r2SCAN gives Al3SiY2 in Pmm2, #25 an elastic stiffness C11 of 65.2 GPa, an elastic stiffness C12 of 52.2 GPa, an elastic stiffness C13 of 57.3 GPa, an elastic stiffness C22 of 184 GPa, an elastic stiffness C23 of 54.6 GPa and an elastic stiffness C33 of 183 GPa. r2SCAN predicts that SrY2S3 in P-3m1 (started as P-3m1 (form 1)) has a density of electronic states g(E) within roughly 0.4 eV on either side of the Fermi level of 0.345 states/eV per atom. r2SCAN+SOC gives electrons in the conduction band of C2CoSc in P4/nmm, #129 (remark: The undoped crystal's own electrons and holes change the coefficient by 10 μV/K or more up to 10²¹ per cm³ at 300 K, up to 10²¹ at 600 K and up to 10²¹ at 900 K, and the second set's often at heavier doping and lower temperature too. Those values hang on the overlap, and on giving electrons and holes the same relaxation time. r2SCAN can close a real gap) a (S²σ/τ)_max at T = 300 K of 1.3 ×10¹⁰ W/(m K² s), a (S²σ/τ)_max at T = 600 K of 4.2 ×10¹⁰ W/(m K² s) and a (S²σ/τ)_max at T = 900 K of 6.8 ×10¹⁰ W/(m K² s). HSE06 gives AgS2Y in I4_1/amd, #141 a computed direct band gap of 3.475 eV and a hole eff. mass (directional harmonic avg.) of 0.462 m0. PET-OMat-S (machine-learned potential) gives HfNi6Ge6 in P6/mmm a lowest optical-branch frequency at the BZ center (negative for an imaginary mode) of -67.10 1/cm. r2SCAN gives the V_Sn^0 defect in O2Sc2Sn in I4/mmm, #139 (under tin-rich conditions) an unrelaxed formation energy E_f of 1.37 eV and a ΔM_net of 0.0 μB. r2SCAN gives LaMnN4Zr2 in Cmcm, #63 an average Bader volume of La of 18.3 Å³, an average Bader volume of Mn of 9.5 Å³, an average Bader volume of Zr of 11.5 Å³ and an average Bader volume of N of 13.5 Å³. r2SCAN gives O2SnZn in C2/m, #12 an atomic volume of 15.3 Å³/atom. r2SCAN predicts that recoil-free γ-ray resonance absorption by iridium-193 in Al3Ir2La in P6/mmm, #191 has a chemical isomer shift of Ir relative to iridium metal of 0.15 mm/s. r2SCAN gives IrSrZn2 in Cmcm, #63 a V_zz at the Sr nucleus of -7.85 ×10²¹ V/m², an EFG asymmetry (Sr) of 0.96, a magnitude of the Sr quadrupole coupling constant of 57.9 MHz, a max. NQR freq. (Sr) of 8.88 MHz, a V_zz at the Zn nucleus of 6.92 ×10²¹ V/m² and an EFG asymmetry (Zn) of 0.18. r2SCAN gives Ac2RhSi3 in Fmmm, #69 an interband contribution to ε_2 at 0.5 eV of 46, an interband contribution to ε_2 at 0.75 eV of 31, an interband contribution to ε_2 at 1 eV of 23, an interband contribution to ε_2 at 1.25 eV of 16, an interband contribution to ε_2 at 1.5 eV of 15 and an interband contribution to ε_2 at 2 eV of 18. r2SCAN+rVV10 predicts that AuBaTe3V in P2_1/m, #11 has a 5p-projected electron count per Ba site in the occupied bands of 6.0, a band center ε_5p − E_F of occupied Ba states of -13.59 eV, a 5d-projected electron count per Au site in the occupied bands of 9.7, a band center ε_5d − E_F of occupied Au states of -4.51 eV, a 3d-projected electron count per V site in the occupied bands of 3.8 and a band center ε_3d − E_F of occupied V states of -1.21 eV. r2SCAN+rVV10 predicts that Tl4SnSe3 in I4/mcm has an interband contribution to ε_2 at 0.5 eV of 1.8, an interband contribution to ε_2 at 0.75 eV of 4.7, an interband contribution to ε_2 at 1 eV of 6.3, an interband contribution to ε_2 at 1.25 eV of 9.6, an interband contribution to ε_2 at 1.5 eV of 12 and an interband contribution to ε_2 at 2 eV of 17. r2SCAN predicts that AgCrHfS4 in P2/m, #10 has a VBM-referenced center of mass of the occupied S 3p partial DOS of -3.06 eV. PBE0 predicts that the S_O–Be_Ga center in β-Ga2O3 in C2/m, #12 has a binding energy of the complex for Be_Ga^-1 + S_O^+2 ⇌ (Be_Ga-S_O)^+1 (> 0 is attractive) of 1.52 eV and a binding energy of the complex for Be_Ga^-1 + S_O^0 ⇌ (Be_Ga-S_O)^-1 (> 0 is attractive) of 0.44 eV. r2SCAN+rVV10 with HSE06 band edges gives the In_Se defect in BaIn2Se4 in Fddd, #70 (Wyckoff site 32h, x = 0.02, y = 0.09, z = 0.75, growth conditions giving the lowest defect formation energy) (remark: further charges may be stable) a defect formation energy ΔH_D,q (q = +2, E_F = E_V) of -0.70 eV, a defect formation energy ΔH_D,q (q = -1, E_F = E_V) of 4.26 eV and a defect formation energy ΔH_D,q (q = -3, E_F = E_V) of 9.57 eV. r2SCAN gives GeLaPt3 in P4mm, #99 a shortest Pt–Ge bond length of 2.39 Å and a shortest La–Pt bond length of 3.03 Å. r2SCAN with HSE06 band edges predicts that Ni on Ti's site in CaTi2O5 in Pbam (site 4h at 0.12 0.64 0.5, in the growth that favours it most) (remark: further charges may be stable) has an energy of defect formation with the Fermi level at the gap centre of 1.13 eV. PBEsol+D3(BJ)-ATM predicts that BeCdO2 in I-42d, #122 has a lowest optical-branch frequency at the BZ center (negative for an imaginary mode) of 118.2 1/cm, an average high-frequency dielectric constant of 4.757, a directionally averaged long-wavelength refractive index of 2.181 and a birefringence (n_e − n_o) of -0.018. r2SCAN+rVV10 predicts that the Tb(10-10) (P6_3/mmc)/Ba2ZrO4(001) (I4/mmm) interface (remark: this method failed a lab check: work of separation) has an ideal work of separation of 1.25 J m-2. r2SCAN gives AlCoMn2 in F-43m, #216 a 3d-projected electron count per Mn site in the occupied bands of 5.7, a band center ε_3d − E_F of occupied Mn states of -3.05 eV, a 3d-projected electron count per Co site in the occupied bands of 7.9, a band center ε_3d − E_F of occupied Co states of -2.38 eV, a 3p-projected electron count per Al site in the occupied bands of 2.8 and a band center ε_3p − E_F of occupied Al states of -3.71 eV. r2SCAN predicts that PRuS in P2_1/c, #14 (600 K) has a median free path ℓ of the phonons that carry heat of 46 nm, a median group velocity of heat-carrying phonons of 4.2 km/s and a median phonon lifetime (heat-carrying modes) of 9.9 ps. HSE06 gives NaCo2TeO6 in R3 a computed minimum direct band gap of 3.94 eV and a computed E_g (with SOC) of 3.92 eV. r2SCAN gives Ga2S2Se in Cc, #9 a formation energy relative to the convex hull of 2 meV atom⁻¹, a cohesive energy per atom of 3.60 eV per atom and a density of 4.03 g/cm³. r2SCAN gives Cd4F12Rb3 in Im-3m, #229 a density of states at the Fermi level of 0.31 per eV per atom. r2SCAN predicts that Ge2Ni3 in R-3m, #166 has a shortest Ni–Ge bond length of 2.37 Å. PBEsol gives ordered CoIrSb2Te0.5Se1.5 in P1, #1 an atomic volume of 19.1 Å³/atom. r2SCAN+rVV10 gives C22H18N4O6 in P-1, #2 an average net Bader charge per C atom of 0.30 e, an average net Bader charge per H atom of 0.22 e, an average net Bader charge per O atom of -1.10 e and an average net Bader charge per N atom of -0.98 e. HISS predicts that P2W in C2/m, #12 has a computed VBM–CBM gap of 0.00 eV. Measurements on P2W (Cmc21) find a band gap of 0 eV (a metal, no gap). HSE06 gives ullmannite-type BiIrSe (uniaxial strain ε = -0.8% along [111]) a computed direct band gap of 1.643 eV, an energy difference ΔE with respect to the unstrained lattice of 0.813 meV atom⁻¹ and a tension-positive uniaxial stress of -1.484 GPa. r2SCAN gives ScZnAlGe2 in P3m1 a worst-axis ρ_0λ of 65.9 ×10⁻¹⁶ Ω m². r2SCAN predicts that Cl2NdO2Pr in P4mm, #99 has a V_zz at the O nucleus of -0.194 ×10²¹ V/m², an EFG asymmetry (O) of 0.29, a magnitude of the O quadrupole coupling constant of 0.120 MHz and a max. NQR freq. (O) of 0.035 MHz.